Within DFT-HSE06, Y2GaAl4Si in Amm2 (-0.75% biaxial strain in the (001) plane) is found to have a mean atomic volume of 18.9 Å^3/atom.
Experimentally, MgH2 (P42/mnm) has a formation enthalpy of -0.26 eV/atom (298.15 K). Within vdW-DF3-opt2, alpha-MgH2 in P42/mnm is found to have a formation energy per atom of -0.26 eV atom⁻¹.
Al5Zn2Ta in C2/m was studied in TM, where its D(E) averaged from about 0.4 eV below to about 0.4 eV above E_F equals 0.371 states/eV per atom.
When CrPb2O5 (C2/m) is measured, the density is 7.01 g/cm³ (phoenicochroite) and the formation enthalpy is -1172 kJ/mol (298.15 K, acid solution calorimetry). Within DFT-r2SCAN, phoenicochroite (CrPb2O5) is found to have an energy above the convex hull of 0.0 meV/atom, a crystal binding energy relative to isolated atoms of 4.59 eV atom⁻¹, a density ρ of 6.98 g cm⁻³ and an energy of formation including the spin-orbit interaction of -1.595 eV atom⁻¹.
the WS2(0001)/SnO2(101) heterointerface was studied in r²SCAN+rVV10 with HSE06 band edges, where its valence band step from SnO2 to WS2 equals 2.50 eV and its conduction band step from SnO2 to WS2 equals 1.15 eV.
IrBiS2 in P3m1 was studied in r²SCAN+rVV10, where its mean atomic volume equals 21.3 Å^3/atom.
BiNiHo in F-43m (at a temperature of 300 K) was studied in DFT-r2SCAN, where its wavenumber below which vibrational modes carry 50% of the heat current equals 67 cm-1 and its wavenumber below which vibrational modes carry 90% of the heat current equals 119 cm-1.
RhSr6Sb2 in P-62m was studied in r²SCAN+rVV10, where its plasma energy equals 0.91 eV, its RMS Fermi velocity equals 1.30 ×10⁵ m/s, its ρλ equals 99.7 ×10⁻¹⁶ Ω m², its minimum plasma frequency equals 0.53 eV, its highest plasma frequency ω_p in any direction equals 1.39 eV and its best-axis ρλ equals 51.1 ×10⁻¹⁶ Ω m².
Zn2Pt3Mg2 in C2/m was studied in DFT-r2SCAN, where its plasma energy equals 5.88 eV, its RMS Fermi velocity equals 8.51 ×10⁵ m/s, its ρλ equals 12.7 ×10⁻¹⁶ Ω m², its minimum plasma frequency equals 5.80 eV, its highest plasma frequency ω_p in any direction equals 6.03 eV and its best-axis ρλ equals 12.0 ×10⁻¹⁶ Ω m².
Within DFT-r2SCAN, Cd8Pd4Li (111) in I4/mmm is found to have a surface energy of 0.89 J/m^2.
Mo2VNb3Si2 in Pmm2 was studied in DFT-r2SCAN, where its B_0 equals 216 GPa.
Within DFT-r2SCAN, PdCaAs in I41md is found to have a mean atomic volume of 21.4 Å^3/atom.